We ran r2SCAN on SbInSe3 (R3c) and found that its CBM effective mass is 2.52 m₀.

When NaGaSTe (P-3m1) (using the InGaSTe cell parameters) is calculated with rVV10, the DOS near EF (about ±0.2 eV) is 0.846 states/eV per atom.

When LiLa2Ge4Si2 (Cmmm) is calculated with r2SCAN, the atomic volume is 21.4 Å³/atom. As measured, it has a volume of 21.21 Å³/atom (293 K, diffraction).

We ran r2SCAN on TlIn2NpO8 (Cmmm) and found that its E_hull is 64 meV per atom, its E_coh is 4.69 eV atom⁻¹, its crystallographic density Dx is 8.10 g/cm³ and its formation enthalpy with spin-orbit coupling is -1.887 eV atom⁻¹.

When Al on Hf's site in HfV2O7 (Pa-3) is calculated with r2SCAN with HSE06 band edges (remark: further charges may be stable), the (0/−) acceptor level above the valence band is 1.11 eV and the (0/−) acceptor level below the conduction band is 3.03 eV.

We ran PBEsol on a (010) slab of Y2CrMnO6 (P2_1/c) (slab thickness = 11.3 Å) (remark: not the ground state) and found that its maximum local spin moment is 3.219 Bohr magnetons.

When the Ti 2p3/2 photoelectron line of Ti3AlC4 (Pm-3m) is calculated with HSE06, the binding energy below the Fermi energy is 453.98 eV.

We ran r2SCAN+rVV10 on Fd-3m MgAl2O4(100) on Fd-3m ZnAl2O4(100), fit 2 and found that its shortest interatomic distance across the interface is 1.91 Å.

We ran r2SCAN on Ti2MnCoPt2Al2 (P-4m2) and found that its atomic volume is 13.8 Å³/atom.

We ran r2SCAN, for the best-conducting or the mean polarisation on Hf3Fe8Ga (R3m) (wavelength: 633, thickness: 10) (remark: above a zero of ε1 at 0.84 eV that is too damped to count) and found that its energy ħω_pl of the lowest plasma resonance (highest-conductivity or mean polarisation) is 18.34 eV.

When Ba2ZnGe3 (Fmmm) is calculated with r2SCAN, the average Bader charge of Ba is 1.21 e, the average Bader charge of Zn is -0.11 e and the average Bader charge of Ge is -0.77 e.

When Sr2Ca5Sn3N2 (Cmmm) is calculated with r2SCAN, the elastic stiffness C44 is 33.5 GPa, the elastic stiffness C55 is 36.8 GPa and the elastic stiffness C66 is 49.0 GPa.